{"compound": "Y5Ge2Bi2", "space_group": "Cmce", "method": "r2SCAN+rVV10", "absolute value of the nuclear quadrupole coupling constant of bismuth [MHz]": 107, "frequency of the uppermost Bi NQR line [MHz]": 17.0}
{"compound": "NaV2O4", "space_group": "C2/c", "method": "PBE+D3", "ΔEf [eV per atom]": -2.2}
{"compound": "NaSrInCl6", "space_group": "P-31c", "method": "r2SCAN+rVV10", "absolute value of the nuclear quadrupole coupling constant of strontium [MHz]": 24.8, "frequency of the uppermost Sr NQR line [MHz]": 4.13, "electric field gradient Vzz at In [×10²¹ V/m²]": 0.26, "ηQ(In)": 0.00, "absolute value of the nuclear quadrupole coupling constant of indium [MHz]": 4.85, "frequency of the uppermost In NQR line [MHz]": 0.808}
{"compound": "Cu2In2Te3S", "space_group": "C2", "system": "for T = 300 K", "method": "r2SCAN+rVV10", "50% quantile of the κL-weighted phonon frequency distribution for a 100 nm grain size [cm⁻¹]": 41, "90% quantile of the κL-weighted phonon frequency distribution for a 100 nm grain size [cm⁻¹]": 81}
{"compound": "LiP", "space_group": "P21/c", "method": "DD-RSH-CAM", "computed VBM–CBM gap [eV]": 1.5}
{"compound": "geikielite (MgTiO3)", "system": "uniaxially strained by -1.5% along [0001]", "method": "vdW-DF-cx", "average volume per atom [Å^3/atom]": 10, "measured": "unstrained MgTiO3 (R-3): volume 10.26 Å³/atom (diffraction)"}
{"compound": "LiRu2B2", "space_group": "P4/mbm", "method": "r2SCAN meta-GGA", "average volume per atom [Å^3/atom]": 10}
{"compound": "SrLa2AlN", "space_group": "P4/mmm", "method": "r2SCAN+rVV10", "absolute value of the nuclear quadrupole coupling constant of lanthanum [MHz]": 141, "frequency of the uppermost La NQR line [MHz]": 30.1, "electric field gradient Vzz at Al [×10²¹ V/m²]": 0.49, "ηQ(Al)": 0.00, "absolute value of the nuclear quadrupole coupling constant of aluminum [MHz]": 1.73, "frequency of the uppermost Al NQR line [MHz]": 0.518}
{"compound": "Pt4Ag", "space_group": "I4/mmm", "method": "r2SCAN meta-GGA", "average volume per atom [Å^3/atom]": 16}
{"compound": "NaCaAlH2F4", "space_group": "P321", "method": "r2SCAN+rVV10", "density [g cm⁻³]": 2.50, "signed distance to the hull of all other phases (positive above) [meV atom⁻¹]": 32, "E_coh [eV per atom]": 4.39}
{"compound": "InAl2N3", "space_group": "Imm2", "system": "+1.2% biaxial strain in the (001) plane", "method": "DFT (PBEsol)", "lowest q = 0 optical phonon frequency ν_opt (minus sign if imaginary) [cm⁻¹]": 167.3, "directionally averaged lattice thermal conductivity κL at 300 K [W m⁻¹ K⁻¹]": 74.98, "κl,avg (300 K, no isotope scattering) [W m⁻¹ K⁻¹]": 75.31}
{"compound": "SbO2", "space_group": "Pna21", "method": "AM05", "a [angstrom]": 5.496, "unit cell dimension b [angstrom]": 4.857, "c [angstrom]": 11.838, "measured": "a = 5.456, b = 4.814, c = 11.787 Å (diffraction, on the paper's own axes)"}
{"compound": "MgPdPt2O6", "space_group": "Cmmm", "system": "at 600 K", "method": "r2SCAN meta-GGA", "lattice contribution to the thermal conductivity [W m⁻¹ K⁻¹]": 13, "isotope-pure lattice thermal conductivity (LTC) [W m⁻¹ K⁻¹]": 13, "phonon thermal conductivity κph in grains of size 100 nm [W m⁻¹ K⁻¹]": 8.0, "lattice thermal diffusivity αL [mm²/s]": 3.8, "ρc_v [MJ/(m³ K)]": 3.39, "anharmonic phonon linewidth as a percentage of phonon frequency (weighted by heat capacity)": 2.5}
{"compound": "C15H15NO8", "space_group": "P-1", "system": "O-site Cl, Wyckoff position 2i (0.24, 0.18, 0.46), chemical potentials set by the decomposition products", "method": "r2SCAN+rVV10 with HSE06 band edges", "formation energy in the +1 charge state with the Fermi level at the valence band maximum [eV]": 0.18, "formation energy in the 0 charge state with the Fermi level at the valence band maximum [eV]": 0.77, "formation energy in the -1 charge state with the Fermi level at the valence band maximum [eV]": 3.18}
{"compound": "C11H9F2NO2", "space_group": "P-1", "method": "r2SCAN+rVV10", "pressure derivative of the band gap [meV/GPa]": -77.4, "computed bandgap volume deformation potential αV [eV]": 0.93, "computed V(∂Eg^dir/∂V) [eV]": 1.32, "bulk modulus B [GPa]": 12.0}
{"compound": "SrCaMgCl6", "space_group": "P-31c", "method": "r2SCAN+rVV10", "E above hull [meV atom⁻¹]": 30, "E_coh [eV per atom]": 4.17, "density [g cm⁻³]": 2.51}